Crystal & Symmetry & measured & Method & Remark & Computed bandgap energy [eV] \\
\hline
osmium monoboride & I4₁md, no. 109 & - & rev-vdW-DF2 & - & 0.00 \\
LaRuAsO & P4/nmm, no. 129 & - & HSE06 hybrid DFT & - & 0.00 \\
RhAu & Fddd, no. 70 & - & optB86b-vdW & - & 0.00 \\
Rb9Ca5GaBr10F10 & I4 & - & HSE06 hybrid DFT & - & 4.94 \\
C₁₆H₂₈CuN₂O₂ & C2/c, no. 15 & - & r2SCAN meta-GGA & doubtful: the cells may be in different spin or electronic states, so their differences needn't come from the stated change & 1.25 \\
β-sodium disulphide & - & - & MS2 & - & 1.88 \\
Y6UO12 & R-3 & - & r2SCAN meta-GGA & - & 2.17 \\
Bi₄O₇ & P1̄, no. 2 & band gap 1.82 eV (powder, UV-vis diffuse reflectance) & HSE06 hybrid DFT & - & 2.12 \\
Pd₂SeS₃ & P3̄m1, no. 164 & - & PBEsol+DMFT & - & 0.00 \\
Ta₃NbIr₂Al₆ & P3m1, no. 156 & - & DFT (PBEsol) & - & 0.00 \\
RbCaAs & P4/nmm & - & HSE06 hybrid DFT & - & 2.11 \\
Ca3Sn2PbTe6 & C2/m & - & optB86b-vdW & - & 0.56 \\